Computed values

Ca2TiPt3Si4 in P-4m2, no. 115 by DFT-r2SCAN -> single-crystal elastic constant C11 180 GPa, single-crystal elastic constant C12 76.2 GPa, single-crystal elastic constant C13 111 GPa, single-crystal elastic constant C33 189 GPa, single-crystal elastic constant C44 52.7 GPa, single-crystal elastic constant C66 42.9 GPa
Sr2SnGeN in P2_1/m, no. 11 by r2SCAN+rVV10 -> reflectance at 450 nm 38 %, reflectance at 550 nm 36 %, reflectance at 633 nm 38 %, reflectance at 650 nm 38 %
CaMgSn in Pnma, no. 62, conduction-band electrons by HSE06 + SOC -> (S²σ/τ)_max at T = 300 K 12 ×10¹⁰ W/(m K² s), (S²σ/τ)_max at T = 600 K 35 ×10¹⁰ W/(m K² s), (S²σ/τ)_max at T = 900 K 58 ×10¹⁰ W/(m K² s)
FeMnCo2Pd8 in P-31m, no. 162 by DFT-PBEsol -> V/N 14 Å³/atom
Rb2GdLuO4 in P2/m, no. 10 by PBEsol ΔSCF, scaled to measurement -> estimated E_abs (Ce³⁺, lowest 4f→5d) 2.27 eV
Ac3GeSe2 in Immm, no. 71 by r2SCAN+rVV10 -> D(E_F) with spin-orbit interaction 0.31 per eV per atom
SrLaMgIn in P4mm, no. 99 by DFT-r2SCAN -> 5d-projected electron count per La site in the occupied bands 2.5, barycentre of the filled part of the La 5d band referenced to the Fermi energy -1.33 eV, 4f-projected electron count per La site in the occupied bands 0.1, barycentre of the filled part of the La 4f band referenced to the Fermi energy -0.73 eV, 5s-projected electron count per In site in the occupied bands 1.4, barycentre of the filled part of the In 5s band referenced to the Fermi energy -5.22 eV
CaLa2Mg3 in P4/mmm, no. 123 by DFT-r2SCAN (remark: metallic, and in good metals electrons carry most of the heat) -> electronic contribution to the thermal conductivity at 300 K (Wiedemann–Franz law) 12 W/mK, B/G ratio 1.77, speed of longitudinal sound waves 3.97 km/s, shear sound velocity 2.25 km/s, mean sound speed 2.50 km/s, θ_D 236 K, minimum lattice thermal conductivity κ_min 0.47 W/mK
AsSe2 in C2/m, no. 12 by r2SCAN+D4 -> sliding barrier ΔE_slide 1.26 meV/Å^2, sliding barrier ΔE_slide (larger value if there are two inequivalent gaps) 1.26 meV/Å^2
ICl2 in P1, no. 1 by r2SCAN+rVV10 -> formation energy relative to the convex hull 22 meV/atom, E_coh per atom 1.66 eV per atom, ρ 3.21 g cm⁻³, formation energy with SOC -0.303 eV per atom
C2H9BKN in P2_1/c, no. 14 by r2SCAN+rVV10 -> bulk modulus B 12 GPa
MnPd6Cu in Fm-3m, no. 225 by DFT-r2SCAN -> shear elastic modulus 50.2 GPa, Young's modulus 137 GPa, Poisson's ratio 0.36, ρ 10.8 g cm⁻³, bulk modulus of elasticity 169 GPa, universal anisotropy index (5G_V/G_R + K_V/K_R − 6) 1.3